Calculated properties

- dhcp La [P63/mmc]: PBEsol average volume per atom 33.9 Å3/atom [lab value: volume 37.42 Å³/atom (diffraction)]